formula & space group & system & theory & remark & result & expt. \\
\hline
Li$_{8}$LuO$_{6}$ & R$\bar{3}$, rhombohedral & - & hybrid DFT (HSE06) & - & calculated gap of one spin 7.35 eV & - \\
Zr$_{8}$AgAuIn$_{2}$ & C2/m, monoclinic & (001) biaxial strain, ε = +2% & HISS+SOC & - & calculated band gap 0.00 eV & - \\
ZrTaAlC & P6$_{3}$mc, hexagonal & - & PET-MAD-S 1.6 (machine-learned potential) & without LO-TO splitting & highest zone-center phonon frequency 606 cm⁻¹ & - \\
CaSO$_{4}$ & Cmcm, orthorhombic & - & DFT-LDA & - & volume 13.0 Å³ per atom & volume = 12.73 Å³/atom (diffraction) \\
Na$_{3}$Cu(CO$_{3}$)(PO$_{4}$) & P2$_{1}$/m, monoclinic & - & r2SCAN+U & - & electrons per atom (filled shells, O 2p) 5.0; band centre from the valence band top (filled shells, O 2p) -2.94 eV & - \\
Ba$_{2}$SrPbSe$_{4}$ & P2/m, monoclinic & +2.25% (001) biaxial strain, out-of-plane dimension fixed & hybrid DFT (HSE06) & - & calculated band gap 2.86 eV & - \\
double perovskite NaLa$_{2}$IrO$_{6}$ & - & - & DFT (r2SCAN) & - & net magnetic moment 0.00 μB per atom & - \\
KTlIn$_{2}$Te$_{4}$ & I422, tetragonal & - & r2SCAN+rVV10 & - & electron density of states mass 0.88 m_e; effective density of conduction states at 300 K 2.1e+19 per cm³; distance to the next conduction band 0.89 eV; hole mass 0.83 m_e; hole density of states mass 2.1 m_e; effective density of valence states at 300 K 7.5e+19 per cm³ & - \\
TaNb$_{3}$VN$_{5}$ & P3m1, trigonal & - & TM & - & density of states within about 0.2 eV of the Fermi level 0.096 states/eV per atom & - \\
Nb2VFe & P4/mmm & - & DFT (r2SCAN) & - & field gradient Vzz (Nb) 0.56 ×10²¹ V/m²; field gradient's asymmetry (Nb) 0.00; quadrupole coupling size (Nb) 4.36 MHz; highest NQR line (Nb) 0.726 MHz; field gradient Vzz (V) 2.60 ×10²¹ V/m²; field gradient's asymmetry (V) 0.00 & - \\
Cu$_{14}$ZnGe & Amm2, orthorhombic & neutral vacancy on the Cu sublattice (V$_\text{Cu}$) (site 2 of 7), supercell size: 48 atoms & DFT (r2SCAN) & - & density of states within about 0.4 eV of the Fermi level 0.301 states/eV per atom & - \\
Ta$_{5}$Mo$_{3}$ & Pmm2, orthorhombic & - & r2SCAN+SOC & - & density of states within about 0.2 eV of the Fermi level 0.834 states/eV per atom & - \\
rock salt BaO & - & - & r2SCAN + spin-orbit coupling & - & r2SCAN gap with the coupling 2.34 eV & band gap = 3.98 eV (NaCl structure, 2 K, direct, at X) \\
Zr$_{5}$Li & P4/mmm, tetragonal & - & DFT (PBEsol) & - & density of states within about 0.2 eV of the Fermi level 1.114 states/eV per atom; shear modulus (Hill average) 30.56 GPa; Young's modulus (Hill average) 78.18 GPa; elastic constant C11 127.7 GPa; elastic constant C12 25.54 GPa; elastic constant C13 48.77 GPa & - \\
NaSb & P2$_{1}$/c, monoclinic & - & HSE06 + spin-orbit coupling & - & undoped Seebeck coefficient (best conducting, 600 K) -443 μV/K; undoped Seebeck coefficient (best conducting, 900 K) -267 μV/K; undoped Seebeck coefficient (second, 600 K) -308 μV/K; undoped Seebeck coefficient (second, 900 K) -279 μV/K; undoped Seebeck coefficient (third, 600 K) -165 μV/K; undoped Seebeck coefficient (third, 900 K) -107 μV/K & - \\
InGa7O12 & P-1 & - & DFT (r2SCAN) & - & elastic constant (C11) 268 GPa; elastic constant (C12) 108 GPa; elastic constant (C13) 141 GPa; elastic constant (C22) 278 GPa; elastic constant (C23) 140 GPa; elastic constant (C33) 255 GPa & - \\
C10H9F3N2O & P21 & - & hybrid DFT (HSE06) & - & calculated band gap 3.86 eV & - \\
zircon-type ScPO$_{4}$ & - & C replacing O (C$_\text{O}$), under the most favorable growth conditions for the defect & r2SCAN with HSE06 band edges & further charges may be stable & formation energy with Fermi level at valence band top (charge +4) -3.48 eV; formation energy with Fermi level at valence band top (charge +1) 2.07 eV; formation energy with Fermi level at valence band top (charge 0) 4.64 eV; formation energy with Fermi level at valence band top (charge -1) 8.30 eV & - \\
TaNi$_{4}$Au & F$\bar{4}$3m, cubic & - & DFT (r2SCAN) & - & states at the Fermi level 0.66 per eV per atom & - \\
Cr$_{3}$Pt & Pm$\bar{3}$n, cubic & T = 300 K & DFT (r2SCAN) & metallic, and in good metals electrons carry most of the heat; the lattice part leaves out scattering by electrons, so may be too high & lattice thermal conductivity 12 W/(m K); isotopically pure lattice thermal conductivity 13 W/(m K); lattice thermal conductivity in 100 nm grains 7.7 W/(m K); lattice thermal diffusivity 4.4 mm²/s; isochoric heat capacity 2.77 MJ/(m³ K); heat capacity weighted anharmonic linewidth percent of frequency 0.48 & - \\
Tl$_{2}$MnUCl$_{8}$ & P2/m, monoclinic & - & r2SCAN+U+rVV10 & - & energy above hull 86 meV/atom; density 4.53 g/cm³; formation energy with spin-orbit coupling -1.587 eV/atom & - \\
Ca$_{2}$Pd$_{4}$GaGe$_{3}$ & P$\bar{4}$m2, tetragonal & - & DFT (r2SCAN) & - & elastic constant (C11) 134 GPa; elastic constant (C12) 61.6 GPa; elastic constant (C13) 97.3 GPa; elastic constant (C33) 136 GPa; elastic constant (C44) 33.6 GPa; elastic constant (C66) 20.8 GPa & - \\
Fr$_{3}$BeCl$_{5}$ & I4/mcm, tetragonal & - & r2SCAN+rVV10 & - & field gradient Vzz (Be) 0.014 ×10²¹ V/m²; field gradient's asymmetry (Be) 0.00; quadrupole coupling size (Be) 0.018 MHz; highest NQR line (Be) 0.009 MHz & - \\
RuPSe & P2$_{1}$/c, monoclinic & F replacing Se (F$_\text{Se}$), under the most favorable growth conditions for the defect & r2SCAN with HSE06 band edges & - & formation energy with Fermi level at valence band top (charge +1) 1.77 eV; formation energy with Fermi level at valence band top (charge 0) 2.08 eV; formation energy with Fermi level at valence band top (charge -1) 2.75 eV & - \\
Co$_{2}$Ni & P$\bar{3}$m1, trigonal & - & hybrid DFT (HSE06) & - & calculated band gap 0.00 eV & - \\
La$_{2}$Pd$_{3}$AuAs$_{4}$ & P$\bar{4}$m2, tetragonal & - & DFT (r2SCAN) & - & resistivity times mean free path along worst axis 39.7 ×10⁻¹⁶ Ω m² & - \\
ZnTiO$_{3}$(0001) covered by RuAl(110) & - & - & r2SCAN+rVV10 & this method failed its lab check & work of separation 1.37 J/m²; work of adhesion (at most twice the metal's surface energy) 1.37 J/m²; contact angle 119 degrees & - \\
AgCuCdGeSe$_{4}$ & I$\bar{4}$, tetragonal & Al replacing Ge (Al$_\text{Ge}$), under the most favorable growth conditions for the defect & r2SCAN+rVV10 with HSE06 band edges & - & formation energy with Fermi level in mid gap 0.51 eV & - \\
Sr$_{3}$ZnIn$_{3}$ & C2/m, monoclinic & - & DFT (r2SCAN) & - & shear modulus 16.4 GPa; Young's modulus 42.2 GPa; Poisson ratio 0.29; density 4.98 g/cm³; hydrostatic bulk modulus 33.3 GPa; universal anisotropy index 1.0 & - \\
Cs$_{2}$KMnH$_{6}$ & I4/mmm, tetragonal & - & DFT (r2SCAN) & - & net magnetic moment 0.40 μB per atom & - \\
Co$_{4}$PtAl$_{5}$ & P4/mmm, tetragonal & - & MACE-MPA-0 (machine-learned potential) & - & bulk modulus 192 GPa & - \\
TlHoS$_{2}$ & R$\bar{3}$m, rhombohedral & - & r2SCAN+rVV10 shifted to the HSE06 gap & - & refractive index at 589 nm (across c) 2.74; refractive index at 589 nm (along c) 2.85 & - \\